First-principles data

We ran PET-OMat-S (machine-learned potential) on ordered ZnS0.5Te0.5 [P3m1] (+2% biaxial strain in the (0001) plane) and found that its volume is 25.5 Å³/atom.
We ran r²SCAN+rVV10 on BaBiTl6 [Fm-3m] and found that its computed band gap is 0.00 eV.
We ran HSE06@PBE on β-Li3Sb (-0.8% uniaxial strain along [110]) and found that its computed smallest direct gap is 3.219 eV. When Li3Sb (Fm-3m) is measured, the smallest direct gap is 3.1 eV (film, optical).
When orthorhombic S2Si (-1.2% biaxial strain in the (100) plane) is calculated with LDA, the energy relative to the unstrained cell is 1.713 meV/atom and the mean in-plane stress, positive in tension is -1.031 GPa.
When Cr3N4V [P-6m2] is calculated with PBE, the density is 6.67 g/cm³, the energy above competing phases is 1 meV/atom, the cohesive energy is 5.53 eV/atom and the states at Fermi level is 0.62 per eV per atom.
We ran r²SCAN on NaHgPO4 [Cmcm] and found that its volume is 12.7 Å³/atom.
When ThPa3Sb5 [P63/mcm] is calculated with r²SCAN+rVV10, the volume is 27.5 Å³/atom.
We ran PBE on As6Cs3Fe4Mn2 [Immm] and found that its largest atomic moment is 3.01 μB, its magnetisation is 0.00 T, its size of the spin polarisation at Fermi level is 0.0 % and its lead of parallel spins over the best other order is -58 meV per magnetic atom.
We ran r²SCAN+rVV10 on As8Ge7Se8Si [Fdd2] and found that its density is 4.79 g/cm³, its energy above competing phases is 5 meV/atom and its cohesive energy is 3.52 eV/atom.
When AlCu2GaS4 [P-4m2] is calculated with HSE06, the computed least direct gap is 2.16 eV.
When Br4CaCs2 [I4/mmm] is calculated with r²SCAN+rVV10, the density is 3.68 g/cm³, the energy above competing phases is 8 meV/atom and the cohesive energy is 3.58 eV/atom.
When BMgNi3 [Pm-3m] is calculated with revTPSS, the volume is 11.1 Å³/atom.